Crystal; Symmetry; Case; experiment; Functional; Result
MgO; Fm-3m; -; electronic permittivity = 3 (NaCl type), linear thermal expansion coefficient = 11 10⁻⁶/K (polycrystal, 293 K), Grüneisen parameter = 1.59 (298 K), heat capacity = 8.94 cal/(mol K) (periclase, 298 K), standard entropy = 6.4 cal/(mol K) (298 K, low-temperature heat capacity), refractive index = 1.7366 (at 589 nm, isotropic); DFT (LDA); "orientationally averaged electronic relative permittivity εr,∞ 3.189; average linear CTE at 300 K 9.990 ppm/°C; macroscopic Grüneisen parameter at 300 K 1.538; isobaric heat capacity at 300 K 37.06 J/(mol K); S_298.15 26.42 J/(mol K); direction-averaged n(0) 1.786"
fcc Ca; Fm-3m; at 3 GPa; "Ca (Fm-3m) at ambient pressure: linear thermal expansion coefficient = 22.1 10⁻⁶/K (293 K), Grüneisen parameter = 1.2, heat capacity = 25.9 J/(mol K) (298.15 K, evaluated compilation); Ca (α, Fm-3m) at ambient pressure: standard entropy = 41.42 J/(mol K) (298.15 K)"; PET-OMAD-S (machine-learned potential); "average linear CTE at 300 K 15.94 ppm/°C; macroscopic Grüneisen parameter at 300 K 1.085; isobaric heat capacity at 300 K 24.43 J/(mol K); S_298.15 38.11 J/(mol K)"
rock-salt PbSe; Fm-3m; at 2 GPa; "PbSe (Fm-3m) at ambient pressure: Grüneisen parameter = 2 (powder, 298 K, thermodynamic), standard entropy = 105 J/(mol K) (single crystal, 298.15 K, selected from third-law and electrochemical cell data); PbSe (NaCl type, Fm-3m) at ambient pressure: heat capacity = 50.3 J/(mol K) (300 K); PbSe (cubic, Fm-3m) at ambient pressure: linear thermal expansion coefficient = 19.4 10⁻⁶/K (300 K)"; DFT-PBE; "average linear CTE at 300 K 17.04 ppm/°C; macroscopic Grüneisen parameter at 300 K 2.010; isobaric heat capacity at 300 K 50.62 J/(mol K); S_298.15 100.36 J/(mol K)"
ZrPtGe; F-43m, no. 216; -; -; PET-OMAD, quasi-harmonic to first order, at constant pressure (on a structure that the potential relaxed and DFT didn't); constant-pressure heat capacity at 300 K from a machine-learning potential 71.4 J/(mol K)
SrBeGe; P63/mmc, no. 194; element: Ge; -; PBEsol, harmonic; "upper bound over lower bound of the lowest phononic bandgap from DFT-PBEsol (taken as 1 without a gap) 1.63; ZPE (PBEsol) 40.4 meV per atom; vibrational contribution to the entropy at T = 298 K from DFT-PBEsol 91.2 J/(mol K); PBEsol harmonic phonon heat capacity CV at 298 K 66.6 J/(mol K); average Ge vibrational frequency (PBEsol) 142 cm⁻¹; 1D u_rms (Ge, 298 K, PBEsol) 0.088 angstrom"
TlCuBe2Te4; Pc, no. 7; -; -; a learned potential, harmonic, at constant volume, on a structure that the potential relaxed and DFT didn't; constant-volume heat capacity CV at 298 K (MLIP, harmonic approximation) 180.0 J/(mol K)
matlockite-type BaFCl; -; -; -; PET-OMAD-S (machine-learned potential); S_298.15 108.96 J/(mol K)
CsCu4S3; P4/mmm, no. 123; element: Cu; -; r²SCAN, harmonic; "upper-to-lower edge frequency ratio of the lowest phonon band gap (r2SCAN, 1 if no gap) 1.1; zero-point energy EZP from r2SCAN phonons 26.6 meV per atom; vibrational entropy S_vib at 298 K (r2SCAN) 321.6 J/(mol K); average vibrational frequency of Cu (r2SCAN) 98 cm⁻¹; r²SCAN average force constant of copper 49 N/m; RMS displacement of Cu along one axis at 0 K (r2SCAN) 0.0588 angstrom"
KYO2; R-3m, no. 166; -; -; DFT-PBEsol; "lowest ω_opt(Γ) (< 0 if imaginary) 106.6 cm⁻¹; average linear CTE at 300 K 12.59 ppm/°C; CTE perpendicular to c at 300 K 9.835 ppm/°C; CTE ∥ c at 300 K 18.10 ppm/°C; macroscopic Grüneisen parameter at 300 K 1.438; isobaric heat capacity at 300 K 87.44 J/(mol K)"
Cs2CN2HCl; Pnma, no. 62; -; -; a learned potential, harmonic, at constant volume, on a structure that the potential relaxed and DFT didn't; constant-volume heat capacity CV at 298 K (MLIP, harmonic approximation) 130.2 J/(mol K)
Ga3Si5P2; R3m, no. 160; -; -; PBEsol, quasi-harmonic to first order, at constant pressure, with the electrons' part, if any; isobaric heat capacity Cp at 300 K (PBEsol) 213 J/(mol K)
GeTa4O12; I-4; -; -; PET-OMAD, quasi-harmonic to first order, at constant pressure (on a structure that the potential relaxed and DFT didn't); constant-pressure heat capacity at 300 K from a machine-learning potential 318 J/(mol K)